Computed values

Within HSE06, KSr2Ta3O10 (Amm2) is found to have a heat of formation of -3.0 eV atom⁻¹.

trigonal Na2BaTeCl2 (#164) was studied in vdW-DF-cx, where its theoretical density equals 3.70 g/cc.

Within LDA, tetragonal MgMnSe2 (#115) is found to have a directionally averaged hole effective mass (harmonic mean) of 2.551 m0, a largest normal-mode wavenumber at the simulation cell's Brillouin-zone center of 296.2 cm⁻¹ and a maximum local spin moment of 4.271 μB.

BaPbBr2F2 (P4mm) was studied in HSE06, where its calculated smallest direct gap equals 4.39 eV.

monoclinic Fe2OCl4 (#15) was studied in r2SCAN+U+rVV10, where its theoretical density equals 2.60 g/cc.

Within r2SCAN+U, tetragonal Sr3Fe2W2O12 (#81) is found to have a largest local moment of 4.03 μB, a spontaneous magnetization of 0.00 T and an energy gain of the FM state over the most stable alternative spin configuration of -13 meV per magnetic atom.

Hg3Au2S4 (P-42c) was studied in r2SCAN+rVV10, where its theoretical density equals 8.51 g/cc, its E_hull (compound itself excluded from the hull) equals 39 meV/atom and its cohesive energy Ec equals 2.60 eV atom⁻¹.

fluorite calcium fluoride (P = 4 GPa) was studied in GW (G₀W₀@PBE), where its calculated minimum direct band gap equals 11.19 eV. In experiments on CaF2 (Fm-3m) at ambient pressure, the smallest direct gap is 12.1 eV (far-UV reflectance).

Within r2SCAN, rhombohedral calcium metasilicate (#148) is found to have a net spin moment of 0.0 μB per atom.

tetragonal UAu2Bi7 (#129) was studied in r2SCAN, where its largest local moment equals 2.59 μB, its spontaneous magnetization equals 0.00 T, its magnitude of the spin polarisation P at the Fermi energy equals 0.0 % and its energy gain of the FM state over the most stable alternative spin configuration equals -7 meV per magnetic atom.

orthorhombic sodium cyanide (#44) was studied in HSE06, where its calculated smallest direct gap equals 7.11 eV.

Within HSE06 with spin-orbit coupling, triclinic PdTe2Cl6 (#2) is found to have a minimum direct gap minus fundamental gap from HSE06 with spin-orbit coupling of 0.61 eV and a SOC-induced band gap narrowing (HSE06) of 0.00 eV.

delafossite copper indium oxide (#166) was studied in PBE, where its cell volume per atom equals 14 A^3/atom. When CuInO2 (R-3m) is measured, the volume is 13.60 Å³/atom (diffraction).

Th3P4-type Pa3As4(100) was studied in PBE, where its surface energy γ equals 1.2 J/m².

An interstitial H atom in monoclinic gadolinium oxide (#12) was studied in r2SCAN, where its difference in total cell magnetic moment (with minus without one interstitial H atom) equals 1 μB.

Within G0W0 with the Bethe-Salpeter equation (from r2SCAN), K2LiAlH6 (R-3m) (remark: estimated for the indirect exciton, with the direct one at 5.08 eV) is found to have a calculated G0W0+BSE optical gap of 4.75 eV.

cubic molybdenum (#229) (P = 7.5 GPa) was studied in PW91+SOC, where its DOS within ~0.2 eV of EF equals 0.617 states/eV per atom and its Fermi-surface average of vF equals 8.137 10⁵ m/s.

4H-SiC, doped with 10^20.7 cm⁻³ Al, grown at 2200 °C with anion share 0.7 was studied in r2SCAN (remark: in holes, at the solubility limit), where its log10 of the maximum achievable doping in cm⁻³ equals 20.61.

Within MACE-MPA-0 (machine-learned potential), rhombohedral CSi9 (#160) is found to have a lowest zone-center optical phonon frequency (negative if imaginary) of 78.25 cm⁻¹.

Within Boltzmann equation in PET-MAD (on a structure that the potential relaxed and DFT didn't), orthorhombic NaCaBi (#62) (temperature: 300) is found to have a phonon mean-free-path at a normalised accumulated thermal conductivity of 0.5 at 300 K (Peierls–Boltzmann equation, ML interatomic potential) of 11.4 nm.

hexagonal LiRh6Si4 (#187) was studied in anisotropic Eliashberg theory in PBEsol, where its anisotropic Eliashberg Tc equals 0.0 K.

hexagonal ScMg6AlB4 (#187) was studied in PBEsol, where its heat of formation equals -0.2 eV atom⁻¹.

Within r2SCAN, orthorhombic BaNiP2 (#63) is found to have a heat of formation of -0.8 eV atom⁻¹.

Within HSE (33% exact exchange) defect energies in mass action, Li-doped CuBr (10^16 cm⁻³) grown at 100 °C with an anion share of 1 is found to have a log10 of the hole concentration in cm⁻³ of 18.68, a base-10 logarithm of the equilibrium solubility in cm⁻³ of 21.43 and a thermodynamic supersaturation of -0.402 eV.

monoclinic KCu3Se2 (#12) was studied in HSE06, where its calculated smallest direct gap equals 1.09 eV.

Within r2SCAN+rVV10, the (100) surface of Zn2GeSe4 (I-4) is found to have a surface ionization energy (IE) calculated with a semilocal XC functional of 6.75 eV and a surface electron affinity (semilocal DFT) of 5.25 eV.

tetragonal Al3NSb2 (#119) was studied in PBEsol, where its cell volume per atom equals 21 A^3/atom.

Within r2SCAN+U, monoclinic Li2CrO3 (#12) is found to have a theoretical density of 3.77 g/cc and an E_hull (compound itself excluded from the hull) of 18 meV/atom.

A sheet of platinum dioxide (bilayer, 180° twist, O above subsurface O) was studied in SevenNet-0+D3(BJ) (machine-learned potential), where its bilayer binding energy equals 0.360 J/m².

rhombohedral HfMn3Rh3Pd (#166) was studied in r2SCAN, where its cell volume per atom equals 15 A^3/atom.

cubic aluminum phosphide (uniaxially strained by -1% along [001]) was studied in PET-OMAD-S (machine-learned potential), where its average lattice thermal conductivity at 300 K equals 85.59 W/(m·K), its lattice thermal conductivity κ⊥ (normal to c) at 300 K equals 86.28 W/(m·K), its lattice contribution to the c-axis thermal conductivity at 300 K equals 84.22 W/(m·K) and its average lattice thermal conductivity of the isotopically pure crystal at 300 K equals 85.59 W/(m·K). Experiment gives unstrained AlP (F-43m) a thermal conductivity of 0.9 W/(cm K) (300 K). Experiment gives unstrained AlP (sphalerite, F-43m) a thermal conductivity of 92 W/(m K) (300 K). Experiment gives unstrained AlP (zincblende, F-43m) a thermal conductivity of 90 W/(m K) (298 K).

orthorhombic Si2H2Te (#63) was studied in r2SCAN+rVV10, where its theoretical density equals 2.97 g/cc, its E_hull (compound itself excluded from the hull) equals 78 meV/atom and its cohesive energy Ec equals 3.31 eV atom⁻¹.